Experimentally, C3O6N8 (P21212) has a volume of 12.33 Å³/atom (130 K, diffraction). With r2SCAN+rVV10, we obtain for C3O6N8 in P21212 a cell volume per atom of 11.8 Å³/atom.
Calculations on Ag2CdGeS4 in I-42m, #121 with r2SCAN yield a cell volume per atom of 23.0 Å³/atom.
Calculations on Ga4AlInN6 in R3, #146 (biaxially strained by +2% in the (11-20) plane) with GFN1-xTB (tight binding) yield a cell volume per atom of 13.8 Å³/atom.
Calculations on NbIrCo in P6_3/mmc, #194 with TM yield a cell volume per atom of 13.7 Å³/atom.
As measured, Sb (R-3m) has a volume of 29.99 Å³/atom (78 K, diffraction). Calculations on rhombohedral Sb in R-3m, #166 with HSE12 yield a cell volume per atom of 31.2 Å³/atom.
Calculations on MgAl2TeO6 in C2/c, #15 with r2SCAN yield a cell volume per atom of 11.5 Å³/atom.
Calculations on Co4Sb3AsS4 in P1 with PET-OMat-S+D3(BJ) (machine-learned potential) yield a cell volume per atom of 15.6 Å³/atom.
Measurements on Fe3O4 (Fd-3m) find a volume of 10.53 Å³/atom (8 K, diffraction). With r2SCAN, we obtain for cubic Fe3O4 a cell volume per atom of 10.4 Å³/atom.